Computed values

stannite CuZn<sub>2</sub>GaSe<sub>4</sub> by phonons at Γ and the response to a field (r2SCAN) -> static relative permittivity supplied to AMSET 10.4, effective phonon energy for polar optical scattering 30 meV
ordered Mg<sub>0.5</sub>Zn<sub>0.5</sub>O in I4<sub>1</sub>/amd, biaxial ε<sub>∥</sub> = -2.25%, (001) plane by PET-MAD-S 1.6+D3(BJ) (machine-learned potential) -> E<sub>strain</sub> 9.459 meV/atom, mean in-plane stress (negative in compression) -7.524 GPa
MgFe2O4 in Fd-3m by r2SCAN+U -> band-gap shift per unit pressure -7.5 meV/GPa, calculated bandgap volume deformation potential α<sub>V</sub> 1.30 eV, calculated logarithmic volume derivative of the minimum direct bandgap 1.30 eV, logarithmic volume derivative of the magnetic moment 0.04, bulk modulus of elasticity 174 GPa [measured: bulk modulus = 182 GPa (inverse spinel, powder)]
La<sub>4</sub>Pt<sub>2</sub>Cu<sub>5</sub>Ag in Fmm2 by DFT-HSE06 -> ΔE<sub>f</sub> -0.5 eV per atom
Tl2HgSiS4 in I-42m by r2SCAN+rVV10 -> electron occupation of the 6s subshell per thallium atom 1.8, band center ε_6s − E<sub>VBM</sub> of occupied Tl states -4.15 eV, electron occupation of the 6p subshell per thallium atom 1.0, electron occupation of the 5d subshell per mercury atom 9.9, band center ε_5d − E<sub>VBM</sub> of occupied Hg states -6.46 eV, electron occupation of the 3p subshell per silicon atom 2.2
Fm-3m Pt(100) on I41/amd ScVO4(101) by r2SCAN+rVV10 (remark: this method failed a lab check: work of separation) -> W<sub>sep</sub> 1.14 J m⁻²
Ba<sub>4</sub>Zr<sub>3</sub>TiO<sub>12</sub> in I4mm by DFT-r2SCAN -> ΔE<sub>f</sub> -3.5 eV per atom
Bi₂CeNpO₈ in P1̄, no. 2 by DFT-r2SCAN -> density-of-states mass of conduction electrons 5.3 m0, effective density of states at the conduction band edge at 300 K 3.1e+20 per cm³, energy separation to the next conduction band of the same spin 0.12 eV, spin splitting between the conduction band edges 0.25 eV, hole mass 2.6 m0, density-of-states mass m<sub>d</sub>* for holes 3.0 m0